Simulation summary

With DFT-r2SCAN, we obtain for FeCo7 in R-3m a formation enthalpy of -0.05 eV atom⁻¹.

Calculations on Ga3AlP3Sb in R3m, rhombohedral (using the Ga3AlAs3Sb cell parameters) with PET-OMat-S (machine-learned potential) yield a lowest optical phonon frequency at Γ (imaginary shown as negative) of 50.11 1/cm.

With DFT (LDA), we obtain for Li2O in Fm-3m (+6.75% shear strain between [001] and [110]) (remark: without LO-TO splitting) a top zone-centre optical mode of 575 1/cm. In experiments on unstrained Li2O (antifluorite, Fm-3m), the highest zone-centre phonon is 520 cm⁻¹ (powder, Raman spectroscopy).

Calculations on O at the N position (O_N) in PtN2S2 in C2/m, monoclinic with r2SCAN+rVV10 with HSE06 band edges yield an unpaired-electron count n_unp at a net charge of +1 of 0.00 and an unpaired-electron count n_unp at a net charge of 0 of 1.

With r2SCAN with spin–orbit coupling, we obtain for CoP2 in P2_1/c, monoclinic (remark: The undoped crystal's own electrons and holes change the coefficient by 10 μV/K or more up to 10¹⁹ per cm³ at 600 K and up to 10²⁰ at 900 K, and the second set's often at heavier doping and lower temperature too. Those values hang on the gap, and on giving electrons and holes the same relaxation time. r2SCAN usually makes a gap too narrow. HSE06 gives these bands a gap of 0.77 eV) an intrinsic S at 300 K of 242 μV K⁻¹, an intrinsic S at 600 K of 97 μV K⁻¹ and an intrinsic S at 900 K of 46 μV K⁻¹.

Calculations on ZrTiCSb in P-6m2 with DFT-r2SCAN yield an occupation n_4d per Zr atom of 3.1, an occupation n_3d per Ti atom of 2.8, an occupied Ti 3d band center relative to the Fermi level of -2.45 eV, an occupation n_2p per C atom of 3.3, an occupied C 2p band center relative to the Fermi level of -3.42 eV and an occupation n_5s per Sb atom of 1.6.

Calculations on MgZrTiO5 in Cmc2_1, orthorhombic (at p = 8 GPa) with DFT-PBEsol (remark: without LO-TO splitting) yield a top zone-centre optical mode of 782 1/cm.

Calculations on a Mg monovacancy (V_Mg) in MgCd4S5 in R3m, rhombohedral with DFT-HSE06 (remark: further charges may be stable) yield a trap level Et − Ev (+2/0) of 0.78 eV, a trap depth Ec − Et (+2/0) of 1.61 eV, a trap level Et − Ev (0/−2) of 1.08 eV and a trap depth Ec − Et (0/−2) of 1.30 eV.

Calculations on CdZnS2 in Pmc2_1, orthorhombic with a photovoltaic cell's simulation (drift-diffusion, with HSE06's gap and AMSET on r2SCAN's bands) yield a monochromatic cell efficiency η at 405 nm of 61.3 %, a FF under 405 nm laser irradiation of 89 %, an Isc per watt of incident laser power at 405 nm of 322 mA/W and an open-circuit photovoltage under laser excitation at 405 nm of 2.15 V.

Calculations on Ni2Co3 in I4/mmm with PBEsol+DMFT yield a largest long-lived d-shell local moment in the paramagnetic state of 0.812 Bohr magnetons, a max. instantaneous d moment of 1.617 Bohr magnetons and a mass enhancement m*/m of 2.173.

With DFT-r2SCAN, we obtain for In3GaP2Sb2 in Cm, monoclinic (at p = 3 GPa) a lowest optical phonon frequency at Γ (imaginary shown as negative) of 30.04 1/cm.

With DFT-HSE06, we obtain for PtCrO4 in I41md a calculated bandgap energy of 0.00 eV.